Crystal, Space group, System, Method, Calculated G0W0 band gap [eV], experiment
orthorhombic lithium gallium telluride (LiGaTe2), Pna2_1, against: water, G0W0 from r²SCAN, 2.89, LiGaTe2 (I-42d): band gap 2.41 eV
CuAu-type In0.5Ga0.5As, -, -, G0W0 from r²SCAN, 0.70, "In0.5Ga0.5As (alloy): band gap 0.8 eV (polycrystal, 100 K, direct, n = 5e16 to 2.5e18 cm-3, photoconductivity)"
Tl4As2S5, Cm, -, G0W0 from r²SCAN, 1.82, -
BaTi4O9, Pmmn, -, G0W0 from r²SCAN, 4.69, band gap 3.7 eV
HgGa2Se2, R-3m, -, G0W0 from r²SCAN, 2.09, -
rhombohedral TlScF6, R-3, -, G0W0 from r²SCAN, 7.59, -